Simulation summary

MnO3 in Pm-3m, cubic; r²SCAN; V/N 11.4 Å³/atom
Ti3N2 in R-3c, rhombohedral; HSE; V/N 10.9 Å³/atom
ordered Cd0.5Zn0.5S in P3m1, trigonal, biaxially strained by +1% in the (0001) plane; Stillinger-Weber (force field); V/N 22.4 Å³/atom
HfPtS4 in P-3m1; HSE06+D3; V/N 20.6 Å³/atom
PbNbS3 in Pm-3m, cubic; r2SCAN+SOC; V/N 22.6 Å³/atom
Ru2Si3 in Pbcn; SCAN; V/N 13.5 Å³/atom [experiment: volume 13.45 Å³/atom (diffraction)]
HgInAsSe in R3m, rhombohedral; r2SCAN+rVV10; V/N 28.5 Å³/atom
Cr2NiCu in P4/mmm, tetragonal; DFT-LDA; V/N 10.6 Å³/atom
Sr4V2O4(Se2O5)(SeO3)4 in Fdd2; r²SCAN; V/N 15.0 Å³/atom [experiment: volume 14.90 Å³/atom (296 K, diffraction)]
Pt5AuP in P4/mmm, tetragonal; MS1; V/N 15.1 Å³/atom
BaTl2Se4 in Cccm; PET-OMat-S (machine-learned potential); V/N 34.0 Å³/atom
ZrFeCo in Imma, orthorhombic; r²SCAN; V/N 14.4 Å³/atom